First-principles data

crystal  symmetry  case  theory  remark  result  experimental value
amorphous C73H14Si13 at 2.051 g/cm³  -  -  r2SCAN+rVV10  a learned potential made the glass  S$_{vib}$(300 K) 0.902 k_B per atom; E$_{ZPE}$ 166 meV/atom  -
ScLa$_4$Sb$_5$  No. 139  -  r2SCAN+rVV10  -  E$_{hull}$ 62 meV/atom; cohesive energy E$_c$ 4.89 eV atom⁻¹; electronic density of states at the Fermi level N(E$_F$) 0.10 per eV per atom; band value of the electronic specific heat coefficient 2.4 mJ/(mol K²); mass density 6.06 g cm⁻³; heat of formation with spin-orbit effects included -1.386 eV atom⁻¹  -
Al$_{12}$AuY$_4$  No. 229  -  ab initio molecular dynamics (r2SCAN, at a learned potential's melting point)  -  enthalpy of fusion from ab initio molecular dynamics 359 kJ/mol; solid-to-liquid volumetric change at the melting point 8.1 %; V$_{solid}$ at the calculated melting point T$_m$ (ab initio MD) 20.40 Å³ per atom; AIMD liquid density at the calculated melting point 3.88 g cm⁻³; mean self-diffusion coefficient D of the liquid at the calculated melting temperature from ab initio molecular dynamics 1.3 10⁻⁵ cm²/s; electronic DOS at E$_F$ of the melt from ab initio molecular dynamics at the calculated melting temperature 0.49 per eV and atom  -
Co$_3$Ta(0001) slab  No. 194  film thickness 6.2 Å  PBEsol+DMFT  -  Sommerfeld parameter γ 36.316 mJ/(mol K²)  -
Ti8Mo2Mn  C2/m  -  r2SCAN  -  E$_{hull}$ 26 meV/atom; cohesive energy E$_c$ 4.77 eV atom⁻¹; electronic density of states at the Fermi level N(E$_F$) 1.05 per eV per atom; band value of the electronic specific heat coefficient 27.1 mJ/(mol K²); mass density 5.75 g cm⁻³  -
MnH2CPO6  C2/m  -  r2SCAN+U  -  heat capacity C$_v$ at 50 K 29 J/(mol K); heat capacity C$_v$ at 100 K 69 J/(mol K); heat capacity C$_v$ at 200 K 120 J/(mol K); heat capacity C$_v$ at 298 K 154 J/(mol K); heat capacity C$_v$ at 600 K 212 J/(mol K); heat capacity C$_v$ at 1000 K 241 J/(mol K)  -
Co$_2$HgCsBr$_8$  No. 148  -  r2SCAN+U+rVV10  -  E$_{hull}$ 95 meV/atom; electronic density of states at the Fermi level N(E$_F$) 0.89 per eV per atom; band value of the electronic specific heat coefficient 25.2 mJ/(mol K²); mass density 4.93 g cm⁻³; heat of formation with spin-orbit effects included -0.744 eV atom⁻¹  -
Zn$_3$Rh$_2$Ti$_4$  No. 12  -  r2SCAN  -  E$_{hull}$ 116 meV/atom; cohesive energy E$_c$ 4.21 eV atom⁻¹; electronic density of states at the Fermi level N(E$_F$) 0.56 per eV per atom; band value of the electronic specific heat coefficient 11.79 mJ/(mol K²); mass density 7.28 g cm⁻³  -
Ge2SbSe3  P21/m  -  r2SCAN+rVV10  -  E$_{hull}$ 93 meV/atom; cohesive energy E$_c$ 3.32 eV atom⁻¹; electronic density of states at the Fermi level N(E$_F$) 0.22 per eV per atom; band value of the electronic specific heat coefficient 3.06 mJ/(mol K²); mass density 5.38 g cm⁻³; heat of formation with spin-orbit effects included -0.147 eV atom⁻¹  -
inverse perovskite InTi$_3$N  -  -  PBEsol  -  minimum optical phonon frequency ω$_{min}$ at the Γ point (imaginary modes negative) 171.1 1/cm; orientation-averaged linear thermal expansion coefficient α$_L$(300 K) 7.720 ppm/K; macroscopic Grüneisen parameter at room temperature 1.578; molar heat capacity at constant pressure and 300 K 107.10 J/(mol K); absolute entropy at 298.15 K 125.15 J/(mol K)  -
Al$_4$Mg$_3$  No. 166  -  r2SCAN  -  E$_{hull}$ 98 meV/atom; cohesive energy E$_c$ 2.70 eV atom⁻¹; electronic density of states at the Fermi level N(E$_F$) 0.34 per eV per atom; band value of the electronic specific heat coefficient 5.53 mJ/(mol K²); mass density 2.23 g cm⁻³  -
LuGa3  Pm-3m  -  r2SCAN  -  superconducting gap Δ 0.39 meV; relative variation of the superconducting energy gap Δ 27 %; λ$_L$ 33 nm; coherence length 320 nm; renormalized Sommerfeld coefficient γ$_0$(1 + λ$_{ep}$) 6.6 mJ/(K² mol of formula units); D(E$_F$) including both spins 0.43 per eV per atom  Sommerfeld coefficient 8.52 mJ/(mol K²) (below 8 K, from the heat capacity, on a single crystal)